ZnMo2O4 (Fd-3m) (at 300 K) was studied in r2SCAN+U, where its lattice contribution to the thermal conductivity equals 29 W/m·K, its isotopically pure lattice thermal conductivity equals 32 W/m·K, its lattice thermal conductivity including grain-boundary scattering (100 nm grains) equals 14 W/m·K, its thermal diffusivity of the lattice equals 11 mm²/s, its C<sub>V</sub>/V equals 2.67 MJ/(m³ K) and its anharmonic phonon linewidth as a percentage of phonon frequency (weighted by heat capacity) equals 0.57.

Within r2SCAN+rVV10, BTe (R-3m) (at 600 K) is found to have a lattice contribution to the thermal conductivity of 25 W/m·K, an isotopically pure lattice thermal conductivity of 31 W/m·K, a lattice thermal conductivity including grain-boundary scattering (100 nm grains) of 14 W/m·K, a thermal diffusivity of the lattice of 14 mm²/s, a C<sub>V</sub>/V of 1.84 MJ/(m³ K) and an anharmonic phonon linewidth as a percentage of phonon frequency (weighted by heat capacity) of 1.1.

Within DFT (r2SCAN), trirutile magnesium antimonate (at 300 K) is found to have a lattice thermal conductivity along the a axis of 28 W/m·K, a lattice thermal conductivity along the b axis of 28 W/m·K and a LTC along the c-axis of 33 W/m·K.

Within r2SCAN+rVV10, BaGeSe2 (Pmc21) (at 600 K) is found to have a lattice contribution to the thermal conductivity of 1.0 W/m·K, an isotopically pure lattice thermal conductivity of 1.0 W/m·K, a lattice thermal conductivity including grain-boundary scattering (100 nm grains) of 0.87 W/m·K, a thermal diffusivity of the lattice of 0.70 mm²/s, a C<sub>V</sub>/V of 1.43 MJ/(m³ K) and an anharmonic phonon linewidth as a percentage of phonon frequency (weighted by heat capacity) of 5.3.

Within DFT (r2SCAN), In<sub>2</sub>RhS<sub>4</sub> (Imma) (at 600 K) (remark: metallic, and in good metals electrons carry most of the heat; the lattice part leaves out scattering by electrons, so may be too high) is found to have a lattice thermal conductivity along the a axis of 1.8 W/m·K, a lattice thermal conductivity along the b axis of 2.0 W/m·K and a LTC along the c-axis of 1.7 W/m·K.

chalcopyrite CuGaS2 (I-42d) (at 300 K) was studied in DFT (r2SCAN), where its lattice thermal conductivity along the a axis equals 11 W/m·K, its lattice thermal conductivity along the b axis equals 11 W/m·K and its LTC along the c-axis equals 12 W/m·K. As measured, it has a thermal conductivity of 9.3 W/(m K) (295 K).

HoAsSe (Pnma) (at 300 K) was studied in DFT (r2SCAN) (remark: metallic, and in good metals electrons carry most of the heat; the lattice part leaves out scattering by electrons, so may be too high), where its lattice contribution to the thermal conductivity equals 5.8 W/m·K, its isotopically pure lattice thermal conductivity equals 5.9 W/m·K, its lattice thermal conductivity including grain-boundary scattering (100 nm grains) equals 4.5 W/m·K, its thermal diffusivity of the lattice equals 3.2 mm²/s, its C<sub>V</sub>/V equals 1.81 MJ/(m³ K) and its anharmonic phonon linewidth as a percentage of phonon frequency (weighted by heat capacity) equals 0.75.

Within r2SCAN+rVV10, Sr<sub>2</sub>SnS<sub>4</sub> (Ama2) (at 300 K) is found to have a lattice contribution to the thermal conductivity of 0.69 W/m·K, an isotopically pure lattice thermal conductivity of 0.69 W/m·K, a lattice thermal conductivity including grain-boundary scattering (100 nm grains) of 0.60 W/m·K, a thermal diffusivity of the lattice of 0.48 mm²/s, a C<sub>V</sub>/V of 1.44 MJ/(m³ K) and an anharmonic phonon linewidth as a percentage of phonon frequency (weighted by heat capacity) of 4.1.

Within r2SCAN+U, double perovskite Sm<sub>2</sub>NiMnO<sub>6</sub> (at 600 K) is found to have a lattice contribution to the thermal conductivity of 3.5 W/m·K, an isotopically pure lattice thermal conductivity of 3.5 W/m·K, a lattice thermal conductivity including grain-boundary scattering (100 nm grains) of 2.6 W/m·K, a thermal diffusivity of the lattice of 1.0 mm²/s, a C<sub>V</sub>/V of 3.45 MJ/(m³ K) and an anharmonic phonon linewidth as a percentage of phonon frequency (weighted by heat capacity) of 4.0.

Within DFT (r2SCAN), Ba<sub>3</sub>Ru<sub>2</sub>O<sub>9</sub> (R-3c) (at 600 K) is found to have a lattice contribution to the thermal conductivity of 1.1 W/m·K, an isotopically pure lattice thermal conductivity of 1.1 W/m·K, a lattice thermal conductivity including grain-boundary scattering (100 nm grains) of 0.96 W/m·K, a thermal diffusivity of the lattice of 0.40 mm²/s, a C<sub>V</sub>/V of 2.72 MJ/(m³ K) and an anharmonic phonon linewidth as a percentage of phonon frequency (weighted by heat capacity) of 7.3.

Within r2SCAN+U, MgFeInO4 (Imma) (at 300 K) is found to have a lattice thermal conductivity along the a axis of 19 W/m·K, a lattice thermal conductivity along the b axis of 21 W/m·K and a LTC along the c-axis of 19 W/m·K.

Within DFT (r2SCAN), kusachiite (copper bismuthate) (at 600 K) is found to have a lattice contribution to the thermal conductivity of 2.5 W/m·K, an isotopically pure lattice thermal conductivity of 2.5 W/m·K, a lattice thermal conductivity including grain-boundary scattering (100 nm grains) of 2.0 W/m·K, a thermal diffusivity of the lattice of 0.96 mm²/s, a C<sub>V</sub>/V of 2.61 MJ/(m³ K) and an anharmonic phonon linewidth as a percentage of phonon frequency (weighted by heat capacity) of 5.6.

CuScOTe (P4/nmm) (at 300 K) was studied in DFT (r2SCAN), where its lattice contribution to the thermal conductivity equals 2.0 W/m·K, its isotopically pure lattice thermal conductivity equals 2.0 W/m·K, its lattice thermal conductivity including grain-boundary scattering (100 nm grains) equals 1.9 W/m·K, its thermal diffusivity of the lattice equals 0.92 mm²/s, its C<sub>V</sub>/V equals 2.20 MJ/(m³ K) and its anharmonic phonon linewidth as a percentage of phonon frequency (weighted by heat capacity) equals 7.5.

Within DFT (r2SCAN), Zr<sub>2</sub>RuPtSb<sub>2</sub> (I-42d) (at 600 K) is found to have a lattice thermal conductivity along the a axis of 5.7 W/m·K, a lattice thermal conductivity along the b axis of 5.7 W/m·K and a LTC along the c-axis of 5.2 W/m·K.

Within DFT (r2SCAN), BaMg<sub>3</sub>GeN<sub>4</sub> (Cm) (at 600 K) is found to have a lattice contribution to the thermal conductivity of 3.4 W/m·K, an isotopically pure lattice thermal conductivity of 3.4 W/m·K, a lattice thermal conductivity including grain-boundary scattering (100 nm grains) of 2.7 W/m·K, a thermal diffusivity of the lattice of 1.2 mm²/s, a C<sub>V</sub>/V of 2.81 MJ/(m³ K) and an anharmonic phonon linewidth as a percentage of phonon frequency (weighted by heat capacity) of 3.2.

RbEu(SO<sub>4</sub>)<sub>2</sub> (C2/c) (at 600 K) was studied in DFT (r2SCAN), where its lattice contribution to the thermal conductivity equals 0.77 W/m·K, its isotopically pure lattice thermal conductivity equals 0.77 W/m·K, its lattice thermal conductivity including grain-boundary scattering (100 nm grains) equals 0.74 W/m·K, its thermal diffusivity of the lattice equals 0.31 mm²/s, its C<sub>V</sub>/V equals 2.53 MJ/(m³ K) and its anharmonic phonon linewidth as a percentage of phonon frequency (weighted by heat capacity) equals 6.4.